According to r²SCAN, tetragonal Sr2NiPd3As4 (P-4m2, #115) has a reflectance (450 nm) of 30 %, a reflectance (550 nm) of 46 %, a reflectance (633 nm) of 59 % and a reflectance (650 nm) of 60 %.

At the r2SCAN+rVV10 level, triclinic TlHg2AlCl4 (P1, #1) shows a mean electron mass of 0.61 m_e.

According to r2SCAN+rVV10, monoclinic Cs2CeTm2S6 (C2/m, #12) has a mean Bader basin volume (Cs) of 37.1 Å³, a mean Bader basin volume (Ce) of 18.3 Å³, a mean Bader basin volume (Tm) of 14.5 Å³ and a mean Bader basin volume (S) of 32.8 Å³.

At the r2SCAN+U level, monoclinic NiSn(PO4)2 (P2_1/m, #11) shows a largest spin moment within a sphere of 1.72 μB.

According to r²SCAN, rhombohedral BaSr2Pt7B2 (R-3m, #166) has a plasma frequency of 3.06 eV, a rms Fermi velocity of 5.46 ×10⁵ m/s, a resistivity times mean free path of 30.0 ×10⁻¹⁶ Ω m², a lowest plasma frequency of 2.57 eV, a highest plasma frequency of 3.85 eV and a resistivity times mean free path along best axis of 20.8 ×10⁻¹⁶ Ω m².

At the r2SCAN+rVV10 level, monoclinic Na2TlPuCl8 (P2/m, #10) shows an electron density of states mass of 0.95 m_e, an effective density of conduction states at 300 K of 2.3e+19 per cm³, a distance to the next conduction band of its spin of 0.54 eV, a hole density of states mass of 22 m_e, an effective density of valence states at 300 K of 2.7e+21 per cm³ and a distance to the next valence band of its spin of 0.11 eV.

At the r²SCAN level, Ca6Cu2Sn7 (C2/m) shows an interband ε2 (3 eV) of 11 and an interband ε2 (5 eV) of 6.0.

At the r2SCAN+rVV10 level, monoclinic C10H15N5O4 (P2_1, #4) shows an electron mass (along a) of 1.9 m_e and an electron mass (along b) of 2.2 m_e.

According to r²SCAN, orthorhombic iridium(III) sulfide (Pbcn, #60) (at T = 300 K) has a lattice thermal conductivity within one 100 nm grain (a) of 9.6 W/(m K), a lattice thermal conductivity within one 100 nm grain (b) of 13 W/(m K) and a lattice thermal conductivity within one 100 nm grain (c) of 13 W/(m K).

At the r²SCAN level, BaPBiO6 (P312) (remark: without LO-TO splitting) shows a top optical phonon of 713 cm-1.

At the r2SCAN+U level, trigonal CsGaNpBr6 (P312, #149) shows a quadrupole coupling size (Ga) of 1.71 MHz, a highest NQR line (Ga) of 0.853 MHz, a field gradient Vzz (Br) of 9.90 ×10²¹ V/m², a field gradient's asymmetry (Br) of 0.89, a quadrupole coupling size (Br) of 73.9 MHz and a highest NQR line (Br) of 41.6 MHz.

At the r²SCAN level, trigonal discandium carbide (P-3m1, #164) shows a rms displacement along one axis at 298 K (Sc) of 0.076 Å and a rms displacement along one axis at 298 K (C) of 0.081 Å.

At the GGA-PBEsol level, rhombohedral lanthanum ferrite (at a pressure of 2.5 GPa) (remark: doubtful) shows a volume of 11.0 Å³/atom. Experimentally, LaFeO3 (Pnma) at ambient pressure has a volume of 12.10 Å³/atom (50 K, diffraction).

At the r2SCAN+rVV10 shifted to the HSE06 gap level, CaAg2HgCl6 (R3) shows a refractive index at 589 nm (across c) of 1.98 and a refractive index at 589 nm (along c) of 1.95.

According to r2SCAN+U, triclinic barium nickel pyrophosphate (P-1, #2) (at T = 300 K) has a median speed (heat carriers along the worst direction) of 1.6 km/s and a median lifetime (heat carriers along the worst direction) of 11 ps.

At the r²SCAN level, a neutral oxygen monovacancy in tetragonal ScTiO (P4/nmm, #129) (vs. pure elements, 24 atoms/cell) shows a defect formation energy of 6.53 eV.

According to r2SCAN+rVV10, amorphous Sn31Zn30Mg24Ga15 oxide (remark: a learned potential made the glass) has a Cahill-Pohl minimum thermal conductivity at 300 K of 1.0 W/(m K), a Cahill-Pohl minimum thermal conductivity at high temperature of 1.2 W/(m K), a longitudinal speed of sound of 5.47 km/s and a transverse speed of sound of 2.82 km/s.

At the r²SCAN level, the complex formed by a substitutional silicon impurity at the hafnium site and a substitutional tantalum impurity at the hafnium site in m-hafnium oxide shows a transition level above valence band (+2/+1) of -0.16 eV, a transition level above valence band (+1/0) of 3.85 eV and a transition level above valence band (0/-1) of 4.09 eV.

According to r2SCAN+rVV10 shifted to the HSE06 gap, monoclinic CsNpPuCl6 (C2/c, #15) has a theoretical onset above band gap of 0.04 eV, an onset of direct absorption at 10 per μm of 1.44 eV, a direct absorption at 589 nm of 0.00 per μm and an efficiency of an ideal solar cell 0.5 μm thick by direct absorption of 26.5 %.

According to SevenNet-l3i5 (machine-learned potential), LaAuAs (P63/mmc) (remark: doubtful: it relaxed to a cell whose proportions differ from the given one's by over 8%) has a lowest optical phonon at the zone centre (negative if imaginary) of -46.72 cm⁻¹.

At the r²SCAN level, orthorhombic V3CrAl2 (Cmmm, #65) shows an elastic constant (C44) of 119 GPa, an elastic constant (C55) of 93.3 GPa and an elastic constant (C66) of 111 GPa.

At the r²SCAN level, orthorhombic CuCNH2S2 (P2_12_12_1, #19) shows a field gradient Vzz (N) of -5.89 ×10²¹ V/m², a field gradient's asymmetry (N) of 0.35, a quadrupole coupling size (N) of 2.91 MHz and a highest NQR line (N) of 2.44 MHz.

At the r²SCAN level, largely disordered Cu3La on ZrO2, interfacial oxygen 7 nm⁻² (remark: a learned potential made the glass; this method failed its lab check) shows an effective work function of 3.769 eV.

At the r2SCAN's bands fitted to HSE06's (with spin-orbit coupling) level, orthorhombic Au3NbTe4 (Fmm2, #42) shows a band gap of the bands used, in HSE06 with spin-orbit coupling of 0.77 eV.